DFT results

crystal  space group  system  method  remark  volume per atom [Å³ per atom]  measured
Ti₂Si  #180  -  DFT (r2SCAN)  -  15.5  -
LuZrGa4  I-4m2  -  DFT (r2SCAN)  -  18.4  -
Cu₂AuPtPd  #8  -  r2SCAN+SOC  -  14.2  -
HfNiAsO₆  #102  -  r2SCAN+U  -  10.5  -
SiTe3  Pnma  -  r2SCAN+rVV10  -  33.3  -
Sb₂SiSe₅  #164  -  r2SCAN+rVV10  -  24.6  -
EuKGeSe₄  #11  -  r2SCAN+rVV10  -  28.1  -
NiK₂Cl₄  #139  -  DFT (r2SCAN)  -  25.7  -
B1 gadolinium monoarsenide  -  -  DFT (r2SCAN)  -  25.5  volume = 25.08 Å³/atom (diffraction)
SnGe₄  #160  at 1.5 GPa  CHGNet 0.3.0 (machine-learned potential)  doubtful: it relaxed to a cell whose proportions differ from the given one's by over 8%  25.4  -
W₁₈Ta₄SbP  #99  -  DFT-PBEsol  -  16.1  -
trilithium vanadate  #215  -  LDA+U  -  10.0  Li3VO4 (Pmn21): volume = 10.65 Å³/atom (diffraction)
In₂Rh₃Sc  #164  -  DFT (r2SCAN)  -  16.4  -
Ga7PAs2Sb4  R3m  -  DFT (r2SCAN)  -  25.9  -
SFWO  #2  -  r2SCAN+U  -  12.7  Sr2FeWO6 (P21/c): volume = 12.57 Å³/atom (diffraction)
Ir₆TiNb  #187  -  DFT (r2SCAN)  -  14.6  -